formula & space group & case & method & remark & result & experiment \\
\hline
Sn13Te10S3 & R3 & - & r²SCAN+rVV10 & - & incompressibility 33 GPa & - \\
Pd2SnBi & Pmmn & - & r2SCAN & - & C11 126 GPa; C12 95.5 GPa; C13 96.0 GPa; C22 140 GPa; C23 96.1 GPa; C33 121 GPa & - \\
LaRh$_{6}$As$_{4}$ & P$\bar{6}$m2 & - & r2SCAN & - & C11 290 GPa; C12 137 GPa; C13 141 GPa; C33 264 GPa; C44 41.7 GPa & - \\
chalcopyrite copper gallium diselenide & I$\bar{4}$2d & ε$_{biax}$ = +1.6% in the (110) plane & HSE06 & - & unit-cell edge length a 5.665 Å; c-axis length 11.29 Å; mass density 5.341 g/cm3; mean nearest-neighbor separation 2.440 Å; shortest Ga–X distance (X in the first shell) 2.436 Å; longest center-to-vertex distance in the Ga coordination polyhedron 2.449 Å & unstrained CuGaSe2 (I-42d): a = 5.618 Å; unstrained CuGaSe2 (chalcopyrite, I-42d): density = 5.56 g/cm³ \\
PrZn$_{3}$MnN$_{4}$ & C2/m & - & r2SCAN & 4f levels left out & calculated min. direct gap 0.56 eV & - \\
Ba$_{2}$Sn$_{3}$O$_{8}$ & C2/m & $\mathrm{Al_{Sn}}$, crystallographic site 2a located at 0, 0, 0 & r²SCAN with HSE06 band edges & - & 0–0 transition energy for electron capture starting from charge state 0 2.06 eV; reorganization energy for electron capture by the q = 0 defect 1.24 eV; mean energy of the phonons coupled to electron capture by a center of charge 0 61 meV; lower bound on the Huang–Rhys factor S for electron capture in charge state 0 20.4; classical nonradiative multiphonon (NMP) barrier for electron capture in charge state 0 0.14 eV; emission peak energy for radiative electron capture in charge state 0 0.83 eV & - \\
Ni$_{3}$Pa$_{2}$O$_{8}$ & C2/m & - & r²SCAN+U shifted to the HSE06 gap & - & energy at which direct absorption first reaches 1 per micrometre 4.00 eV; calculated E$_{onset}$ − E$_{g}$ 0.00 eV; energy at which direct absorption first reaches 10 per micrometre 4.45 eV; absorption coefficient at 589 nm from direct transitions 0.00 per μm; maximum theoretical PV efficiency for a 0.5-micrometer-thick absorber (direct absorption only) 0.0 % & - \\
Sr4AuBi2Sb2 & C2/m & - & r²SCAN+rVV10 & - & electron occupation of the 5d subshell per gold atom 9.8; occupied Au 5d band center relative to the Fermi level -5.34 eV; electron occupation of the 6s subshell per bismuth atom 1.9; occupied Bi 6s band center relative to the Fermi level -10.86 eV; electron occupation of the 6p subshell per bismuth atom 4.1; occupied Bi 6p band center relative to the Fermi level -2.36 eV & - \\
HgAl$_{4}$O$_{7}$ & C2/c & - & HSE06 & - & calculated min. direct gap 3.89 eV; calculated E$_{g}$ (with SOC) 3.88 eV; calculated minimum vertical band gap in the presence of SOC 3.89 eV & - \\
La$_{8}$RhIr$_{4}$ & R$\bar{3}$m & - & r2SCAN & - & average partial charge on lanthanum by Bader partitioning 1.16 e; average partial charge on rhodium by Bader partitioning -1.61 e; average partial charge on iridium by Bader partitioning -1.91 e & - \\
cubic CsPbF$_{3}$(110) on top of tetragonal BaTiO$_{3}$(100), coincidence cell 3 & - & - & r²SCAN+rVV10 & - & ideal work of separation 1.44 J/m²; minimum interfacial distance 1.94 Å; interfacial dipole -0.663 eV & - \\
Hf3TiAl8 & R3m & - & r²SCAN+D3(BJ)+SOC & - & D(E) averaged from about 0.4 eV below to about 0.4 eV above E$_{F}$ 0.352 states/eV per atom & - \\
CaB2O4 & P21 & (110) surface & r2SCAN & - & E$_{surf}$ 0.97 J/m² & - \\
GdSiBO5 & P31 & - & r2SCAN & - & EFG tensor eigenvalue V$_{zz}$ for Gd -21.4 ×10²¹ V/m²; η$_{Q}$(Gd) 0.61; size of the Gd NMR quadrupolar coupling C$_{Q}$ 658 MHz; highest ν$_{NQR}$(Gd) 349 MHz; EFG tensor eigenvalue V$_{zz}$ for Si -4.11 ×10²¹ V/m²; η$_{Q}$(Si) 0.97 & - \\
Mg$_{3}$Ga$_{9}$Al$_{2}$ & Immm & - & r2SCAN & - & EFG tensor eigenvalue V$_{zz}$ for Al 0.80 ×10²¹ V/m²; η$_{Q}$(Al) 0.36; size of the Al NMR quadrupolar coupling C$_{Q}$ 2.82 MHz; highest ν$_{NQR}$(Al) 0.827 MHz & - \\
hcp ruthenium & - & ε$_{biax}$ = +0.8% in the (0001) plane & MS-PBEl & - & cell volume per atom 13.6 A^3/atom & unstrained Ru (P63/mmc): volume = 13.55 Å³/atom (diffraction) \\
CaMn$_{2}$O$_{3}$ & Cmmm & - & PBEsol & - & D(E) averaged from about 0.2 eV below to about 0.2 eV above E$_{F}$ 0.320 states/eV per atom; electron spin polarization in an energy window around E$_{F}$ -46.82 %; isotropic shear modulus μ (Hill approximation) 69.22 GPa; aggregate Young's modulus Y (VRH) 172.4 GPa; highest spin moment of any atom 2.830 Bohr magnetons; Poisson's ratio (Voigt–Reuss–Hill average) 0.246 & - \\
LiRu$_{7}$N$_{2}$ & R3m & - & r2SCAN & - & E$_{f}$ -0.08 eV per atom & - \\
Ba2BiCu2S5 & C2/m & - & r2SCAN & - & occupied Cu 3d band center relative to the Fermi level -2.01 eV; electron occupation of the 3p subshell per sulfur atom 5.1; occupied S 3p band center relative to the Fermi level -2.54 eV & - \\
Pd$_{2}$Ag$_{5}$Au$_{5}$ & C2/m & - & r2SCAN & - & reflectivity (450 nm) 53 %; reflectivity (550 nm) 62 %; reflectivity (633 nm) 69 %; reflectivity (650 nm) 70 % & - \\
PdAl$_{2}$ & Pnma & - & r2SCAN & - & Pd–Al nearest-neighbor distance 2.53 Å & - \\
ZrPtPd$_{2}$(001) & Cmcm & d$_{slab}$ = 9.2 Å & r2SCAN & - & calculated energy band gap 0.00 eV & - \\
RbSnIO$_{6}$ & P6$_{3}$22 & - & r2SCAN & - & max. EO coefficient r$_{ij}$ 0.07 pm/V; maximum electro-optic figure of merit n³r 0.31 pm/V; maximum n³r/ε with ε along the applied field 0.04 pm/V & - \\
Nb$_{3}$MnB$_{7}$ & Cmcm & - & r2SCAN & metallic, and in good metals electrons carry most of the heat & Pugh's ratio B/G 1.34; longitudinal speed of sound 9.06 km/s; transverse sound velocity 5.55 km/s; Debye velocity 6.13 km/s; Debye temperature θ$_{D}$ 872 K; minimum lattice thermal conductivity 2.6 W/m-K & - \\